First-principles data

Sr3EuO4 in #221 / r²SCAN / maximum on-site magnetic moment: 6.69 Bohr magnetons / μ0M: 0.60 T / modulus of the electron spin polarization P(EF): 98 % / energy by which FM order is favored over the best competing order: 9 meV per magnetic atom
InBPSb in #160, biaxial ε∥ = +1.5%, (0001) plane / GGA-PBEsol / CBM effective mass: 0.21 m₀
Li2Nb8Rh7Pt2 in R-3m, (0001) surface / r²SCAN+rVV10 / γ_surf: 1.69 J/m2
ScPt4AuGe in P4/mmm, no spin / r²SCAN / average volume per atom: 16.4 Å3/atom
AgInTe2 in I-42d / GGA-PBEsol / mass density: 6.01 g cm⁻³ [experiment: density 6.12 g/cm³ (chalcopyrite, X-ray)]
GaAl2As3 in #156 / PET-OMAD-S (machine-learned potential) (remark: without LO-TO splitting) / ω_max(Γ): 363 cm-1
beta-SiC, +2.4% strain along the [110] axis, no transverse cell relaxation / WC (remark: doubtful: differences from other cells or methods may come from unequal k-meshes, smearings or other settings) / CBM effective mass: 0.30 m₀ [experiment: unstrained SiC (zincblende, F-43m): electron mass 0.31 m_e]
KNaPb2O3 in P1 / r²SCAN / mass density: 6.18 g cm⁻³ / cohesive energy of the solid: 3.68 eV per atom
CsLuTe2 in P63/mmc / HSE06 / theoretical minimum vertical gap between the valence and conduction bands: 2.68 eV
CaMn2Sb2 in #164 / r²SCAN / maximum on-site magnetic moment: 4.24 Bohr magnetons / μ0M: 0.00 T / energy by which FM order is favored over the best competing order: -235 meV per magnetic atom [experiment: ordered moment 3.38 μB (for Mn, by neutron diffraction, on a powder, where another study found 2.8 μB)]
IrBe3 in Immm / r²SCAN, from the Fermi surface / average Drude plasma frequency: 5.30 eV
KLiTe in #129 / LDA / average volume per atom: 27.7 Å3/atom [experiment: volume 30.12 Å³/atom (diffraction)]